Computed values

## TmAuAl (Pnma)
r²SCAN results
mean atomic volume: 20.0 A^3/atom

## GdMgZn₂N₁₆H₃₂Cl₈ (P2/m)
r2SCAN+rVV10 results
mean atomic volume: 9.8 A^3/atom

## Rh₃Pd₃Zn₃InGa₂ (Cmm2), at 4 GPa
HSEsol results
mean atomic volume: 13.6 A^3/atom

## Pd₃Co₂In₂ intermetallic (C2/m)
PBEsol results
mean atomic volume: 14.9 A^3/atom

## MnTa₂Se₄ (manganese tantalum selenide) (C2/m)
r²SCAN results
mean atomic volume: 20.3 A^3/atom

## SrAl₃Si (strontium aluminum silicide) (I4mm)
r²SCAN results
mean atomic volume: 21.2 A^3/atom

## SrMg₂F₆ (strontium magnesium fluoride) (Pnma)
r²SCAN results
mean atomic volume: 12.7 A^3/atom

## BaSr₂Zn₃O₆ (barium strontium zinc oxide) (C2)
BEEF-vdW results
mean atomic volume: 16.6 A^3/atom

## Ti₂V₃Cu intermetallic (R3̄m)
MACE-MPA-0 (machine-learned potential) results
mean atomic volume: 14.6 A^3/atom

## Hf₃S₃Se₂Te (R3)
HSE06+D3(BJ) results
mean atomic volume: 23.4 A^3/atom

## CaScZnGa intermetallic (F4̄3m)
r²SCAN results
mean atomic volume: 21.0 A^3/atom

## Pd4Ag2ZnCd (P4/mmm)
HSE06 results
mean atomic volume: 16.0 A^3/atom

## Bi₂GeSe₄ (R3̄m)
r2SCAN+rVV10 results
mean atomic volume: 27.0 A^3/atom

## La₃Ag₂Al₄ intermetallic (C2/m)
r²SCAN results
mean atomic volume: 24.5 A^3/atom

## ordered CdS₀.₂₅Te₀.₇₅ (R3m)
LDA results
mean atomic volume: 31.1 A^3/atom

## NaScAs2O7 (C2), +2% biaxial strain in the (001) plane
BLYP results
mean atomic volume: 14.4 A^3/atom

## Li2InAlSe4 (I-4)
PBEsol results
mean atomic volume: 24.3 A^3/atom

## YGa3N4 (Cm)
r²SCAN results
mean atomic volume: 13.0 A^3/atom

## ordered PbZr₀.₅Ti₀.₅O₃ (Cm), -3% biaxial strain in the (010) plane
MACE-MPA-0 (machine-learned potential) results
remark: doubtful
mean atomic volume: 13.8 A^3/atom

## ordered Ga₀.₂₅Al₀.₇₅As₀.₇₅Sb₀.₂₅ (P3m1), -1.2% biaxial strain in the (0001) plane
B1WC results
mean atomic volume: 23.6 A^3/atom

## Co₆BeSi₁₂ (cobalt beryllium silicide) (C2/m)
r²SCAN results
mean atomic volume: 12.0 A^3/atom

## Co₂PdSn₄Se₁₂ (cobalt palladium tin selenide) (C2/m)
r2SCAN+rVV10 results
mean atomic volume: 24.5 A^3/atom

## Ag4(SeO4)I2 (Pna21)
r²SCAN results
mean atomic volume: 20.0 A^3/atom
experimental value: volume 19.81 Å³/atom (diffraction)

## HfPt intermetallic (P4/nmm)
OFR2 results
mean atomic volume: 18.5 A^3/atom
experimental value: HfPt (Pm-3m): volume 16.85 Å³/atom (diffraction)